r2SCAN predicts that CoZr16Si7 (I422) has a max. atomic moment of 1.33 Bohr magnetons, a saturation magnetisation μ_0M_s of 0.00 T, an unsigned degree of spin polarisation at EF of 0.00 % and a ferromagnetic stabilization energy relative to the lowest competing magnetic order of -4 meV per magnetic atom.
r2SCAN+U gives La4W3MoO14 (C2/m) a max. atomic moment of 1.83 Bohr magnetons, a saturation magnetisation μ_0M_s of 0.31 T and a ferromagnetic stabilization energy relative to the lowest competing magnetic order of 11 meV per magnetic atom.
r2SCAN predicts that Cu2WBa (P-3m1) (remark: the magnetic order is undecided) has a max. atomic moment of 0.21 Bohr magnetons, a saturation magnetisation μ_0M_s of 0.00 T, an unsigned degree of spin polarisation at EF of 0.00 % and a ferromagnetic stabilization energy relative to the lowest competing magnetic order of 0.0 meV per magnetic atom.
r2SCAN+U gives Cu2PbO4 (I41/a) a max. atomic moment of 0.63 Bohr magnetons, a saturation magnetisation μ_0M_s of 0.00 T and a ferromagnetic stabilization energy relative to the lowest competing magnetic order of -5.1 meV per magnetic atom.
r2SCAN gives CaIrO3 (Pnma) a max. atomic moment of 0.46 Bohr magnetons and an unsigned degree of spin polarisation at EF of 82 %.
r2SCAN+rVV10 predicts that Mo2MgSe7 (P-3m1) (remark: the magnetic order is undecided) has a max. atomic moment of 0.29 Bohr magnetons, a saturation magnetisation μ_0M_s of 0.02 T, an unsigned degree of spin polarisation at EF of 22 % and a ferromagnetic stabilization energy relative to the lowest competing magnetic order of 0.0 meV per magnetic atom.
r2SCAN+U gives Mn2BaO4 (Pbcn) a max. atomic moment of 3.23 Bohr magnetons, a saturation magnetisation μ_0M_s of 0.00 T and a ferromagnetic stabilization energy relative to the lowest competing magnetic order of -76 meV per magnetic atom.
r2SCAN gives Fe3Rh4 (R-3) a max. atomic moment of 3.44 Bohr magnetons, a saturation magnetisation μ_0M_s of 1.73 T, an unsigned degree of spin polarisation at EF of 51 % and a ferromagnetic stabilization energy relative to the lowest competing magnetic order of 127 meV per magnetic atom.
r2SCAN+U predicts that CoRh2O4 (Fd-3m) has a max. atomic moment of 2.48 Bohr magnetons, a saturation magnetisation μ_0M_s of 0.00 T and a ferromagnetic stabilization energy relative to the lowest competing magnetic order of -6 meV per magnetic atom. Measurements on it find an ordered moment of 3.11 μB (for Co, at 4 K, by neutron diffraction, on a powder).
r2SCAN gives Mn2BiO6 (P-31m) a max. atomic moment of 2.38 Bohr magnetons, a saturation magnetisation μ_0M_s of 0.61 T, an unsigned degree of spin polarisation at EF of 26 % and a ferromagnetic stabilization energy relative to the lowest competing magnetic order of 5 meV per magnetic atom.
r2SCAN gives AlGa2Mn (P-1) a max. atomic moment of 3.33 Bohr magnetons, a saturation magnetisation μ_0M_s of 0.00 T and an unsigned degree of spin polarisation at EF of 0.00 %.
PBEsol gives CaLaCo2Ru2 (Imm2) a max. atomic moment of 1.02 Bohr magnetons, a saturation magnetisation μ_0M_s of 0.00 T, an unsigned degree of spin polarisation at EF of 0.00 % and a ferromagnetic stabilization energy relative to the lowest competing magnetic order of -10 meV per magnetic atom.
r2SCAN+U gives β-MoFeO4 (C2/m) a max. atomic moment of 3.46 Bohr magnetons, a saturation magnetisation μ_0M_s of 0.00 T and a ferromagnetic stabilization energy relative to the lowest competing magnetic order of -1 meV per magnetic atom.
r2SCAN+U gives Mn8MgSi10O30 (P1) (remark: the magnetic order is undecided) a max. atomic moment of 4.27 Bohr magnetons, a saturation magnetisation μ_0M_s of 0.21 T and a ferromagnetic stabilization energy relative to the lowest competing magnetic order of -2 meV per magnetic atom.
r2SCAN predicts that Ti3MnBiGd3O14 (R-3m) (remark: the magnetic order is undecided) has a max. atomic moment of 6.82 Bohr magnetons, a saturation magnetisation μ_0M_s of 1.06 T and a ferromagnetic stabilization energy relative to the lowest competing magnetic order of 0.0 meV per magnetic atom.
r2SCAN gives V2MnSe3 (P63/mmc) a max. atomic moment of 4.37 Bohr magnetons, a saturation magnetisation μ_0M_s of 0.00 T and a ferromagnetic stabilization energy relative to the lowest competing magnetic order of -119 meV per magnetic atom.